crystal & symmetry & system & measured & theory & remark & result \\
\hline
SnB2O3F2 & P31m & - & band gap 5.1 eV (powder, UV-vis reflectance) & hybrid DFT (HSE06) & - & calculated Eg (direct) 5.95 eV; calculated E_gap with SO coupling 5.71 eV \\
YZrNi2 & P21/m & - & - & DFT (r2SCAN) & - & colour parameter L* 79; colour parameter a* 0.00; b* 1; CIE 1976 a,b chroma 1 \\
Pt3Rb2S4 & Fmmm & Ba on the Rb site, at the defect's most favorable μ limit & - & r2SCAN+rVV10 with HSE06 band edges & further charges may be stable & defect formation energy at the valence band maximum (q = +1) 0.01 eV \\
CdPuO8Te2 & C2/m & - & - & r2SCAN+rVV10 & - & Js 0.13 T \\
Bi2Ba2O5 & P21/c & hole-type charge carriers & - & HSE06 + SOC & - & maximum PF/τ at 300 K 9.3 ×10¹⁰ W/(m K² s); maximum PF/τ at 600 K 22 ×10¹⁰ W/(m K² s); maximum PF/τ at 900 K 27 ×10¹⁰ W/(m K² s) \\
SnNbS4 & C2/m & - & - & DFT (LDA) & - & DOS near EF (about ±0.2 eV) 0.427 states/eV per atom \\
chromium arsenide & Pnma & - & ordered moment 1.7 μB (orthorhombic MnP-type, powder, for Cr, neutron diffraction) & DFT (PBE) & - & Cr spin moment 2.14 μB; As spin moment 0.01 μB \\
Ru2CaSiP & I4mm & - & - & DFT (r2SCAN) & - & temperature coefficient of resistivity at 300 K 0.39 % per K; resistivity ρ at T = 77 K 3.1 μΩ·cm; 300 K resistivity of a 8 nm line along the most conductive of the three axes 37 μΩ·cm; current-weighted electron mean free path at 300 K 6.0 nm; transport relaxation time τtr (Drude model, 300 K) 11 fs; electronic thermal conductivity from the Wiedemann–Franz law at 300 K 27 W/(m·K) \\